Calculated properties

* Ir2Pb3 (R-3c): DFT-r2SCAN average volume per atom 24.1 A^3/atom
* C2H3N3O5SZn2 (Pnma): r²SCAN+rVV10 average volume per atom 10.5 A^3/atom; vs measured: volume = 10.74 Å³/atom (90 K, diffraction)
* BaCdCu2P2 (P-3m1): DFT-PBEsol average volume per atom 18.7 A^3/atom
* Mg5Rh2 (P63/mmc): DFT-r2SCAN average volume per atom 18.1 A^3/atom; vs measured: volume = 18.09 Å³/atom (diffraction)
* Tl3Ga5Te8 (P422): DFT-r2SCAN average volume per atom 31.0 A^3/atom
* B2 ZrIr: r²SCAN0 average volume per atom 17.9 A^3/atom; vs measured: volume = 18.26 Å³/atom (diffraction)
* Ca2Mg(NO3)6·12H2O (R-3): r²SCAN+rVV10 average volume per atom 9.3 A^3/atom
* LiThCu4 (Cmmm): DFT-r2SCAN average volume per atom 15.5 A^3/atom
* Ac3PaP2N8 (P-3m1): DFT-r2SCAN average volume per atom 15.0 A^3/atom
* BaRhCu2 (R3m): PET-MAD-S 1.6 (machine-learned potential) average volume per atom 21.5 A^3/atom
* LiAcMgSe3 (P21/m): DFT-r2SCAN average volume per atom 24.5 A^3/atom
* TlH8Te2 (C2/m): r²SCAN+rVV10 average volume per atom 18.8 A^3/atom
* Cu7Si2 (P-3m1): DFT-r2SCAN average volume per atom 11.7 A^3/atom
* Hg2TeS (P4/mmm): PET-OMat-S (machine-learned potential) average volume per atom 25.8 A^3/atom
* rhombohedral bismuth telluride: optB86b-vdW average volume per atom 34.7 A^3/atom; vs measured: volume = 33.87 Å³/atom (diffraction)
* CaPdZnSi2 (I-4m2): DFT-r2SCAN average volume per atom 17.3 A^3/atom
* La2PtAs2 (P63/mmc): DFT-r2SCAN average volume per atom 25.4 A^3/atom
* FeGa (P6/mmm): vdW-DF-cx average volume per atom 14.6 A^3/atom; vs measured: FeGa (R-3m): volume = 13.33 Å³/atom (diffraction)
* CdHg4Se5 (I-4): DFT-PBEsol average volume per atom 28.7 A^3/atom
* Hf48PN15 (R-3), no spin: DFT-r2SCAN average volume per atom 17.6 A^3/atom
* MgAu8 (I4/mmm): DFT-PBEsol average volume per atom 16.9 A^3/atom
* CaCd5P4 (P-3m1): DFT-HSE06 average volume per atom 22.0 A^3/atom
* Nb2VO6 (P42/mnm): DFT-r2SCAN average volume per atom 11.4 A^3/atom
* Ca2NiPdN (P4/mmm): DFT-r2SCAN average volume per atom 17.5 A^3/atom